Measured properties

La2Rh3Ge5 (U2Co3Si5-type orthorhombic, Ibam, Z = 4, powder XRD) | measured | conventional cell volume 746 Å³
GaH12C3N (R3m, hexagonal axes, Z = 3, 150 K, diffraction) | measured | conventional cell volume 499 Å³